Simulation summary

According to r²SCAN, the cesium rubidium rhenium oxide CsRbRe2O8 (space group R-3m, no. 166) has a hole eff. mass (ab plane) of 10 m_0 and a c-axis hole mass m_h,c of 3.6 m_0. According to r²SCAN, the barium ruthenium oxide Ba5Ru2O10 (space group C2221, no. 20) has a per cent change in a-axis length for a unit-cell volume change of 1 per cent of 0.41, a percent change in lattice parameter b per 1% change in volume of 0.46 and a Δc/c (%) per 1% ΔV/V of 0.14. According to r²SCAN, the niobium tungsten silicide NbW2Si6 (space group C222, no. 21) has an E_form of -0.34 eV/atom. According to r²SCAN, the Hf-Rh compound Hf3Rh (space group P4/mmm, no. 123) has a mean Bader charge on hafnium atoms of 0.61 e and a mean Bader charge on rhodium atoms of -1.71 e. At the r2SCAN+rVV10 level, the cesium actinium telluride CsAcTe4 (space group P4/nbm, no. 125) shows an energy above the convex hull of 13 meV/atom, a cohesive energy per atom of 3.66 eV/atom, a ρ of 5.89 g/cm³ and a heat of formation with spin-orbit effects included of -1.215 eV/atom. At the r2SCAN+rVV10 level, half-Heusler yttrium platinum bismuthide shows a Pt–Bi nearest-neighbor distance of 2.89 Å and an Y–Pt nearest-neighbor distance of 2.89 Å. According to r²SCAN, the La-Sc-In compound LaScIn2 (space group P4/mmm, no. 123) has a cell volume per atom of 26.4 Å^3/atom. According to GGA-PBEsol, the V-Cr compound V3Cr (space group Immm, no. 71) has a near-Fermi-level density of states (DOS, window half-width ≈ 0.2 eV) of 1.229 states/eV per atom and an average Fermi velocity of 3.359 10⁵ m/s. At the GGA-PBEsol level, Pt2SiSn (space group Fdd2, no. 43) shows an elastic Debye temperature θ_D of 220.6 K. As measured, BiS2 (C2/m) has an optical gap of 1.1 eV (at an unstated temperature, by UV-Vis-NIR spectroscopy). At the MGGAC level, bismuth disulfide (space group C2/m, no. 12) shows a calculated E_gap of 1.69 eV. According to r2SCAN with spin–orbit coupling, conduction electrons in platinum tin oxide PtSnO4 (space group I41md, no. 109) (remark: The undoped crystal's own electrons and holes change the coefficient by 10 μV/K or more up to 10¹⁸ per cm³ at 900 K, and the second set's often at heavier doping and lower temperature too. Those values hang on the gap, and on giving electrons and holes the same relaxation time. r2SCAN usually makes a gap too narrow. HSE06 gives these bands a gap of 2.63 eV) has a maximum PF/τ at 300 K with a Seebeck coefficient of at least 100 μV/K in magnitude of 5.7 ×10¹⁰ W/(m K² s). At the r²SCAN level, the Sr-Ca-Rh-Zn compound SrCaRh2Zn (space group Imm2, no. 44) shows an elastic modulus c11 of 118 GPa, an elastic modulus c12 of 86.7 GPa, an elastic modulus c13 of 37.0 GPa, an elastic modulus c22 of 126 GPa, an elastic modulus c23 of 43.0 GPa and an elastic modulus c33 of 108 GPa.